{"formula": "CsScGeBr6", "sg": "P312", "xc": "r2SCAN+rVV10", "field gradient Vzz (Br) [×10²¹ V/m²]": -14.5, "field gradient's asymmetry (Br)": 0.43, "quadrupole coupling size (Br) [MHz]": 108, "highest NQR line (Br) [MHz]": 55.7}
{"formula": "Ba₆Ca₆Mg(CO₃)₁₃", "sg": "R3", "xc": "an estimate of Ce³⁺'s light (PBEsol ΔSCF and a learned potential's force constants, scaled to measurement)", "estimated energy of Ce³⁺'s 5d-4f emission [eV]": 3.26}
{"formula": "Fm-3m MnSe(100) on P-4m2 InGaP2(001) [zincblende (100)]", "xc": "r2SCAN+rVV10 with HSE06 band edges", "valence offset (film less substrate) [eV]": -0.06, "conduction offset (film less substrate) [eV]": 0.35}
{"formula": "I4/mmm Ba3In2O6(001) on P63/mmc MoTe2(0001)", "xc": "r2SCAN+rVV10", "work of separation [J/m²]": 0.404, "shortest distance across [Å]": 3.50, "interface dipole [eV]": -0.532}
{"formula": "HfGe/Si (111)", "xc": "r2SCAN", "interface energy [J/m²]": 0.678}
{"formula": "CaNbNi₁₀", "sg": "Pmmm", "xc": "r2SCAN", "nearest neighbours (Ni–Ni) [Å]": 2.30, "nearest neighbours (Nb–Ni) [Å]": 2.60, "nearest neighbours (Ca–Ni) [Å]": 2.80}
{"formula": "Nb₃NiAl₂N", "sg": "Fd3̄m", "xc": "r2SCAN", "mean Bader charge (Nb) [e]": 0.88, "mean Bader charge (Ni) [e]": -2.43, "mean Bader charge (Al) [e]": 0.79, "mean Bader charge (N) [e]": -1.77}
{"formula": "SbO(AsO₄)", "sg": "P2₁2₁2₁", "case": "Fe substituting for Sb (Fe_Sb)", "xc": "r2SCAN with HSE06 band edges", "zero phonon line (hole capture at charge -1) [eV]": 2.35, "relaxation energy (hole capture at charge -1) [eV]": 0.79, "mean phonon energy (hole capture at charge -1) [meV]": 82, "lower bound on the Huang Rhys factor (hole capture at charge -1)": 9.6, "classical barrier to nonradiative capture (hole capture at charge -1) [eV]": 0.78, "emission peak if radiative (hole capture at charge -1) [eV]": 1.57}
{"formula": "Ba₂Ir₃PdSb₄", "sg": "P4̄m2", "xc": "r2SCAN", "mean Bader basin volume (Ba) [Å³]": 24.5, "mean Bader basin volume (Ir) [Å³]": 25.0, "mean Bader basin volume (Pd) [Å³]": 20.8, "mean Bader basin volume (Sb) [Å³]": 22.4}
{"formula": "LiTl₂PbBr₅", "sg": "Cmc2₁", "xc": "r2SCAN+rVV10", "field gradient Vzz (Li) [×10²¹ V/m²]": 0.088, "field gradient's asymmetry (Li)": 0.06, "quadrupole coupling size (Li) [MHz]": 0.085, "highest NQR line (Li) [MHz]": 0.042, "field gradient Vzz (Pb) [×10²¹ V/m²]": 6.28, "field gradient's asymmetry (Pb)": 0.84}
{"formula": "ZrTaMoSi6", "sg": "P2", "xc": "PBEsol", "lowest optical phonon at the zone centre (negative if imaginary) [cm⁻¹]": 126.9, "electron-phonon coupling constant λ": 0.360, "electrons' mean free path at 300 K [nm]": 8.279}
{"formula": "Ba₆Bi₄O", "sg": "P4/mnc", "xc": "r2SCAN+rVV10", "electron mass (in the ab plane) [m_e]": 0.61, "electron mass (along c) [m_e]": 0.47}